DFT results

When V6Mo5Co (space group Immm) is calculated with r2SCAN, the E_above_hull is 30 meV/atom, the cohesive energy (E$_{coh}$) is 5.19 eV per atom, the density of states at the Fermi energy is 0.60 per eV per atom, the Sommerfeld parameter γ from the bare DOS at E$_{F}$ is 17.0 mJ/(mol K²) and the density is 8.40 g/cm³.
When Sc2Rh4GeSi (space group Amm2) is calculated with r2SCAN, the E_above_hull is 71 meV/atom, the cohesive energy (E$_{coh}$) is 5.75 eV per atom, the density of states at the Fermi energy is 0.45 per eV per atom, the Sommerfeld parameter γ from the bare DOS at E$_{F}$ is 8.48 mJ/(mol K²) and the density is 8.23 g/cm³.
We ran PBEsol+DMFT on CdNi (space group R$\bar{3}$m) and found that its Sommerfeld coefficient is 7.226 mJ/(mol K²).
When Ti$_{5}$Zn$_{4}$Ga (space group P4/mmm) is calculated with r2SCAN, the E_above_hull is 20 meV/atom, the cohesive energy (E$_{coh}$) is 3.53 eV per atom, the density of states at the Fermi energy is 0.46 per eV per atom, the Sommerfeld parameter γ from the bare DOS at E$_{F}$ is 10.8 mJ/(mol K²) and the density is 6.15 g/cm³.
When NiCr$_{2}$Se$_{4}$ (space group C2/m) is calculated with r2SCAN, the molar heat capacity at constant volume at 50 K is 43.4 J/(mol K), the molar heat capacity at constant volume at 100 K is 107.8 J/(mol K), the molar heat capacity at constant volume at 200 K is 151.9 J/(mol K), the molar heat capacity at constant volume at 298 K is 163.8 J/(mol K), the molar heat capacity at constant volume at 600 K is 171.5 J/(mol K) and the molar heat capacity at constant volume at 1000 K is 173.6 J/(mol K).
We ran r2SCAN on Mo$_{2}$Ni$_{5}$Ir$_{2}$ (space group P$\bar{1}$) and found that its E_above_hull is 89 meV/atom, its cohesive energy (E$_{coh}$) is 5.49 eV per atom, its density of states at the Fermi energy is 0.85 per eV per atom, its Sommerfeld parameter γ from the bare DOS at E$_{F}$ is 18.09 mJ/(mol K²), its density is 12.88 g/cm³ and its spin-orbit-corrected formation energy per atom is -0.070 eV per atom.
When Ca$_{6}$PtP$_{2}$ (space group P$\bar{6}$2m) is calculated with r2SCAN+rVV10, the E_above_hull is 70 meV/atom, the cohesive energy (E$_{coh}$) is 3.90 eV per atom, the density of states at the Fermi energy is 0.45 per eV per atom, the Sommerfeld parameter γ from the bare DOS at E$_{F}$ is 9.54 mJ/(mol K²), the density is 3.63 g/cm³ and the spin-orbit-corrected formation energy per atom is -0.959 eV per atom.
We ran r2SCAN+rVV10 on K$_{2}$LiCrSe$_{4}$ (space group Fddd) and found that its E_above_hull is 115 meV/atom, its cohesive energy (E$_{coh}$) is 3.27 eV per atom, its density of states at the Fermi energy is 0.28 per eV per atom, its Sommerfeld parameter γ from the bare DOS at E$_{F}$ is 5.28 mJ/(mol K²) and its density is 3.46 g/cm³.
When ScZrCoZn (space group P4mm) (+3% shear strain between [001] and [100]) is calculated with PBEsol+DMFT, the Sommerfeld coefficient is 14.344 mJ/(mol K²).
When BaZn$_{2}$Sb$_{2}$ (space group Pnma) is calculated with r2SCAN+rVV10, the vibrational contribution to the entropy at 50 K is 39.0 J/(mol K), the vibrational contribution to the entropy at 100 K is 95.5 J/(mol K), the vibrational contribution to the entropy at 200 K is 171.5 J/(mol K), the vibrational contribution to the entropy at 298 K is 219.5 J/(mol K), the vibrational contribution to the entropy at 600 K is 305.5 J/(mol K) and the vibrational contribution to the entropy at 1000 K is 368.5 J/(mol K).
When MgWO4 (P2/c) is measured, the linear thermal expansion coefficient is 8.26 10⁻⁶/K (along b, 303 to 873 K, high-temperature powder XRD) and the heat capacity is 26.14 cal/(mol K) (298 K). When MgWO4 (monoclinic, P2/c) is measured, the standard entropy is 101 J/(mol K) (298 K). When MgWO4 (space group Cmcm) is calculated with PBEsol, the min. optical phonon freq. at Γ (imag. as negative) is 87.93 cm^-1, the average high-frequency dielectric constant is 3.265, the directionally averaged linear coefficient of thermal expansion (CTE) at room temperature is 11.16 10⁻⁶/K, the mean Gruneisen parameter ⟨γ⟩ (300 K) is 0.819, the heat capacity at room temperature under constant pressure is 111.30 J/(mol K) and the entropy at 298.15 K is 118.62 J/(mol K).
We ran r2SCAN on In2SnTe (space group I-42d) and found that its min. optical phonon freq. at Γ (imag. as negative) is 35.81 cm^-1, its directionally averaged linear coefficient of thermal expansion (CTE) at room temperature is 7.176 10⁻⁶/K, its mean Gruneisen parameter ⟨γ⟩ (300 K) is 0.717, its heat capacity at room temperature under constant pressure is 97.60 J/(mol K) and its entropy at 298.15 K is 186.16 J/(mol K).
We ran r2SCAN+rVV10 on chalcopyrite CuGaTe$_{2}$ and found that its molar heat capacity at constant volume at 50 K is 40.0 J/(mol K), its molar heat capacity at constant volume at 100 K is 72.4 J/(mol K), its molar heat capacity at constant volume at 200 K is 91.2 J/(mol K), its molar heat capacity at constant volume at 298 K is 95.6 J/(mol K), its molar heat capacity at constant volume at 600 K is 98.8 J/(mol K) and its molar heat capacity at constant volume at 1000 K is 99.6 J/(mol K).
We ran r2SCAN on Ni$_{5}$Al$_{3}$ (space group Cmmm) and found that its vibrational contribution to the entropy at 50 K is 8.0 J/(mol K), its vibrational contribution to the entropy at 100 K is 44.0 J/(mol K), its vibrational contribution to the entropy at 200 K is 129.6 J/(mol K), its vibrational contribution to the entropy at 298 K is 196.0 J/(mol K), its vibrational contribution to the entropy at 600 K is 327.2 J/(mol K) and its vibrational contribution to the entropy at 1000 K is 427.2 J/(mol K).
We ran r2SCAN on WRu$_{2}$Pt$_{4}$ (space group C2/m) and found that its E_above_hull is 64 meV/atom, its cohesive energy (E$_{coh}$) is 6.32 eV per atom, its density of states at the Fermi energy is 0.96 per eV per atom, its Sommerfeld parameter γ from the bare DOS at E$_{F}$ is 15.89 mJ/(mol K²), its density is 18.71 g/cm³ and its spin-orbit-corrected formation energy per atom is -0.122 eV per atom.
We ran r2SCAN on La$_{2}$Au$_{3}$ (space group Cmcm) and found that its E_above_hull is 12 meV/atom, its cohesive energy (E$_{coh}$) is 4.51 eV per atom, its density of states at the Fermi energy is 0.82 per eV per atom, its Sommerfeld parameter γ from the bare DOS at E$_{F}$ is 9.60 mJ/(mol K²), its density is 11.08 g/cm³ and its spin-orbit-corrected formation energy per atom is -0.907 eV per atom.